[PET-OMAD-S (machine-learned potential)] Li3Ga (space group Fm-3m, cubic), at 3 GPa: lowest optical phonon frequency at Γ (imaginary shown as negative) = 238.3 cm-1
[DFT-PBEsol] Ni2ZrGe2 (space group I4/mmm, tetragonal): lowest optical phonon frequency at Γ (imaginary shown as negative) = 110.8 cm-1, basal-plane resistivity due to electron-phonon scattering at 300 K = 22.99 μΩ·cm, phonon-induced electrical resistivity in the c direction at 300 K = 12.54 μΩ·cm, electron-phonon interaction constant lambda = 0.346, electron MFP at 300 K = 6.499 nm
[DFT-r2SCAN] GaAlN2 (space group R3m, rhombohedral): lowest optical phonon frequency at Γ (imaginary shown as negative) = 117.7 cm-1, mean high-frequency relative permittivity = 4.802, n∞ (orientational average) = 2.191, double refraction (ne − no) = -0.006; vs observed: Al0.5Ga0.5N (alloy, P63mc): electronic permittivity 4.4 (film, in the basal plane, infrared ellipsometry)
[EAM (force field)] Pt4Ni5 (space group I4/m, tetragonal): lowest optical phonon frequency at Γ (imaginary shown as negative) = -33.85 cm-1
[r2SCAN+D3(BJ)] Cs2LiAuF6 (space group I4/mmm, tetragonal), +2.25% shear strain between [110] and [001]: lowest optical phonon frequency at Γ (imaginary shown as negative) = 62.98 cm-1, mean high-frequency relative permittivity = 2.616, n∞ (orientational average) = 1.617
[rVV10] Hf3Zr2S6Se4 (space group P3m1, trigonal): lowest optical phonon frequency at Γ (imaginary shown as negative) = 13.05 cm-1
[DFT-PBEsol] MnP-type IrSi (space group Pnma, orthorhombic): lowest optical phonon frequency at Γ (imaginary shown as negative) = 89.27 cm-1
[DFT-PBEsol] HfNi4Au (space group F-43m, cubic): lowest optical phonon frequency at Γ (imaginary shown as negative) = 123.6 cm-1, electron-phonon interaction constant lambda = 0.135, electron MFP at 300 K = 10.04 nm